Experimental results

Ti7O13 (P-1, Z = 2, diffraction) was studied experimentally, and its cell volume equals 421 Å³. As measured, Tl3PbBr5 (high-temperature form, P41, Z = 4, single crystal, 298 K, X-ray diffraction) is found to have a cell volume of 1230 Å³. As measured, CoC5O2N7H5 (P21/c, Z = 4, 293 K, diffraction) is found to have a cell volume of 837 Å³. Fe3W3C (cubic, Fd-3m, 112 atoms per cell) was studied experimentally, and its cell volume equals 1350 Å³. As measured, K2Na2Sm4Ta2O13 (C2/c, Z = 4, 294 K, diffraction) is found to have a cell volume of 1380 Å³. CeNi2Sn2 (I4/mmm, 10 atoms per cell, diffraction) was studied experimentally, and its cell volume equals 200 Å³. As measured, Sc11Ir4 (Fm-3m, 120 atoms per cell, diffraction) is found to have a cell volume of 2380 Å³. As measured, H5C5N4Cl (Cmce, 120 atoms per cell, 298 K, diffraction) is found to have a cell volume of 1380 Å³. As measured, Ca2B5H2ClO10 (P1, 20 atoms per cell, 297 K, diffraction) is found to have a cell volume of 205 Å³. SiC (α-SiC X, hexagonal, P3m1, 20 atoms per cell) was studied experimentally, and its cell volume equals 207 Å³. Cd4As2I3 (Pa-3, 72 atoms per cell, single crystal, X-ray diffraction) was studied experimentally, and its cell volume equals 2190 Å³. As measured, H9C5Br3O2 (P21/m, Z = 2, 200 K, diffraction) is found to have a cell volume of 469 Å³. As measured, Y2MgCu2 (P4/mbm, 10 atoms per cell, X-ray diffraction) is found to have a cell volume of 218 Å³. CuH3C4I2N2 (P212121, 48 atoms per cell, 293 K, diffraction) was studied experimentally, and its cell volume equals 812 Å³. Fe4N (cubic, Pm-3m, Z = 1, powder, in-house X-ray diffraction) was studied experimentally, and its cell volume equals 55 Å³. As measured, Dy (hcp, P63/mmc, 2 atoms per cell, 298 K) is found to have a cell volume of 63 Å³.